DFT results

LiRu<sub>3</sub>Si<sub>2</sub> [I4/mmm] was studied in r²SCAN, where its ΔE<sub>f</sub> equals -0.51 eV/atom. Within r²SCAN, BaCuLaNiO<sub>5</sub> [P4/mmm] is found to have a ΔE<sub>f</sub> of -2.15 eV/atom. Within r2SCAN+rVV10, BIO<sub>6</sub>Pb<sub>2</sub> [P3] is found to have a volume of 17.8 A^3/atom. As measured, unstrained InN (P63mc) has a volume of 15.39 Å³/atom (diffraction). InN ((0001) plane strained biaxially by +3%) was studied in GFN1-xTB (tight binding), where its volume equals 18.0 A^3/atom. Experiment gives CaIrO3 (Cmcm) a band gap of 0.34 eV (post-perovskite, resistivity). Within r²SCAN, post-perovskite CaIrO<sub>3</sub> is found to have a theoretical band-gap energy of 0.00 eV. Within r2SCAN+rVV10, Br<sub>2</sub>CuO<sub>2</sub>Rb<sub>4</sub> [Ibam] is found to have a largest site-resolved magnetic moment of 0.58 Bohr magnetons, a volume magnetization μ<sub>0M</sub> of 0.00 T and a ferromagnetic stabilization energy relative to the lowest competing magnetic order of -8 meV per magnetic atom. Ag<sub>2</sub>PdY<sub>2</sub> [I4/mmm] was studied in GGA-PBEsol, where its fully quasi-harmonic average linear thermal expansivity at 300 K using the PBEsol functional equals 16.0 10⁻⁶/K, its fraction of the positive thermal expansion canceled by negative-Grüneisen modes at 300 K (PBEsol) equals 3 % and its mean linear CTE mismatch vs 21 × 10⁻⁶/K at 300 K (PBEsol) equals 6.6 10⁻⁶/K. beta-MgPd<sub>3</sub> [Pm-3m] was studied in EAM (force field), where its volume equals 16.0 A^3/atom.